At the a learned potential, quasi-harmonic to first order, on a structure that the potential relaxed and DFT didn't level, Ba2Pb [Pnma] shows a mean linear thermal expansivity at room temperature calculated with a machine-learned force field (MLFF) of 15.1 ×10⁻⁶ K⁻¹, a Grüneisen parameter γ at room temperature (MLIP) of 0.96, an αV KT (300 K, ML potential) of 0.91 MPa/K, a MLIP-predicted coefficient of thermal expansion αa at room temperature of 18.3 ×10⁻⁶ K⁻¹, an αb (300 K, MLIP) of 11.0 ×10⁻⁶ K⁻¹ and a linear thermal expansion coefficient αc at room temperature calculated with a machine learning interatomic potential of 16.0 ×10⁻⁶ K⁻¹. According to BEEF-vdW, CsLi3Bi2 [P63/mmc] has a mean atomic volume of 32.1 Å3/atom. At the r2SCAN+U level, LiCa3VO5 [C2] (remark: the magnetic order is undecided) shows a largest atomic magnetic moment of 1.53 μB, a μ0M of 0.19 T and an energy of the lowest non-ferromagnetic order relative to the ferromagnetic state of 0.0 meV per magnetic atom. According to r2SCAN+rVV10, AgLaOS [P4/nmm] has a frequency of the lowest-lying optical mode of 40 cm⁻¹, a top of the phonon spectrum at Γ with the LO–TO correction applied of 544 cm⁻¹ and a combined spectral width of the hyperbolic regions of 314 cm⁻¹. At the DFT-r2SCAN level, C8K [P6/mmm] shows a mean atomic volume of 12.6 Å3/atom. At the DFT-r2SCAN level, NV [P-62m] shows a mean atomic volume of 9.2 Å3/atom. Experiment gives NV (Fm-3m) a volume of 8.79 Å³/atom (diffraction). According to DFT-r2SCAN, CoFeIr2 [P2/m] has a total magnetic moment per atom of 0.00 μ_B/atom. At the PBE+D3(BJ) level, fcc Ag (-2% biaxial strain in the (001) plane) (remark: doubtful) shows a strain-induced change in total energy of 3.406 meV atom⁻¹. According to DFT (LDA), As2CaZn2 [P-3m1] has a calculated VBM–CBM gap of 0.39 eV. At the DFT-r2SCAN level, Nb4Ru4TcY [R-3m] shows an Allen-Dynes logarithmic average frequency ωln calculated with the r2SCAN functional of 13.6 meV, a λL (clean limit) of 82 nm, a ξ0 (clean limit, r2SCAN) of 14 nm, a Fermi-surface variation of the superconducting energy gap Δ calculated with r2SCAN of 54 % and a r2SCAN-calculated λ × mean-squared phonon energy of 289 meV². At the DFT-r2SCAN level, Au2Si2Sr [I4/mmm] shows a formation energy per atom of -0.52 eV atom⁻¹. At the r2SCAN+rVV10 level, FeTeCl7 [P1] shows a largest atomic magnetic moment of 3.73 μB, a μ0M of 0.00 T and an energy of the lowest non-ferromagnetic order relative to the ferromagnetic state of -4 meV per magnetic atom. According to PET-OMAD-S (machine-learned potential), smithsonite (ZnCO3) [R-3c] has a mean atomic volume of 9.3 Å3/atom. Experimentally, it has a volume of 9.39 Å³/atom (diffraction). At the rev-vdW-DF2 level, SnWS4 [P2/m] shows a cell parameter a of 5.561 Å, a b-axis lattice constant of 3.455 Å, a lattice parameter c of 6.579 Å, a D_calc of 5.664 g/cc, an average nearest-neighbor distance ⟨dNN⟩ of 2.446 Å and an angle between the a and c axes of the conventional cell of 92.73 deg. At the r2SCAN+rVV10 level, AgC3HgKN3 [C2/m] shows a formation energy per atom of 0.15 eV atom⁻¹. According to DFT-PBEsol, Au2CaGe2 [I4/mmm] (compare: mixture) has a PBEsol equilibrium volume of 20.10 Å3/atom and a PBEsol formation energy of -0.480 eV atom⁻¹. In the lab, it shows a volume of 20.08 Å³/atom (diffraction). According to r2SCAN+D4, orthorhombic GeS [Pnma] has a D_calc of 4.09 g/cc and an energy relative to the most stable decomposition products of 16 meV atom⁻¹. As measured, it has a density of 4.2 g/cm³ (orthorhombic, B16 type). According to DFT-PBEsol, half-Heusler CoSbTi [F-43m] has a minimum optical phonon frequency ω_min at the Γ point (imaginary modes negative) of 238.3 cm⁻¹, a directionally averaged lattice thermal conductivity κL at room temperature of 24.71 W m-1 K-1 and an average lattice thermal conductivity of the isotopically pure crystal at room temperature of 25.29 W m-1 K-1. When it is measured, the thermal conductivity is 12 W/(m K) (300 K). According to r2SCAN+rVV10, NbTe2Se [P21/m] (remark: the magnetic order is undecided) has a largest atomic magnetic moment of 0.13 μB, a μ0M of 0.02 T, an abs(P(EF)) of 28 % and an energy of the lowest non-ferromagnetic order relative to the ferromagnetic state of 1 meV per magnetic atom. According to DFT-PBE, niccolite (AsNi) (remark: doubtful) has a ⟨vF⟩ of 5.245 10⁵ m/s. At the DFT-PBEsol level, rock-salt CTi (-0.5% uniaxial strain along [111]) shows a c-axis resistivity–mean free path product of 22.30 10⁻¹⁶ Ω m², a strain-induced change in total energy of 0.323 meV atom⁻¹ and a tension-positive uniaxial stress of -2.078 GPa. At the r2SCAN+D4 level, Si2N2H3Cl13 [P1] shows a mean atomic volume of 24.3 Å3/atom. At the DFT-HSE06 level, CuMgSb [F-43m] shows a calculated direct gap Eg^dir of 1.70 eV. At the rev-vdW-DF2 level, GaAlN2 [R3m] (-0.8% biaxial strain in the (0001) plane) shows a direction-averaged hole mass mh (harmonic mean) of 0.502 m_0, a strain-induced change in total energy of 2.149 meV atom⁻¹ and a mean in-plane stress σ∥ (positive = tensile) of -3.763 GPa. At the DFT-PBEsol level, Mo2Ta [I4/mmm] shows a density of states N(E) averaged over approximately EF ± 0.2 eV of 0.429 states/eV per atom, a ⟨vF⟩ of 7.965 10⁵ m/s, a directionally averaged bare plasma frequency of 7.180 eV, an in-plane Drude plasma frequency of 7.391 eV, an intraband plasma frequency ωp (E ∥ c) of 6.739 eV and a (ρλ)_avg over directions of 8.685 10⁻¹⁶ Ω m². According to r2SCAN+rVV10, NaSbSe2 [R-3m] has a mean atomic volume of 25.4 Å3/atom. At the DFT-r2SCAN level, BS2Ta2 [P-3m1] (wavelength: 633, thickness: 10) shows a lowest plasma energy Ep over electric-field directions of 0.73 eV, a 633 nm reflectivity of 22 %, a Q_LSP (−ε′/ε″) at 633 nm of 0.00, a CIELAB lightness of 57, an a* of -2 and a CIE 1976 colour parameter b* of -9. According to PET-MAD-S 1.6 (machine-learned potential), As2MoTa [P21/m] has a compression modulus of 137 GPa. At the PBEsol with the coupling to phonons level, RhSc2Tc [Fm-3m] shows a Sommerfeld constant γ of 12.40 mJ/(mol K²). According to WC, As2Se4Sn [I-4m2] (remark: doubtful) has a density of states N(E) averaged over approximately EF ± 0.2 eV of 0.280 states/eV per atom. According to DFT-PBEsol, zinc-blende GaSb [F-43m] has a G_VRH of 30.86 GPa, an E_VRH of 77.27 GPa, a stiffness matrix element C11 of 81.15 GPa, a stiffness matrix element C12 of 37.22 GPa, a stiffness matrix element C44 of 38.76 GPa and a Poisson's ratio (Voigt–Reuss–Hill average) of 0.252. Experiment gives GaSb (F-43m) a shear modulus of 35.4 GPa (zincblende, isotropic polycrystal average), a Young's modulus of 76 GPa (cubic, 298 K), a C11 of 88.42 GPa (zincblende, 298 K), a C12 of 40.33 GPa (298 K, ultrasonic wave velocities), a C44 of 43.2 GPa (cubic) and a Poisson's ratio of 0.248 (isotropic average of measured elastic constants). At the DFT-PBEsol level, antifluorite Li2Se [Fm-3m] shows a direction-averaged hole mass mh (harmonic mean) of 0.557 m_0, a G_VRH of 26.89 GPa, an E_VRH of 64.28 GPa, a stiffness matrix element C11 of 68.28 GPa and a stiffness matrix element C12 of 18.57 GPa.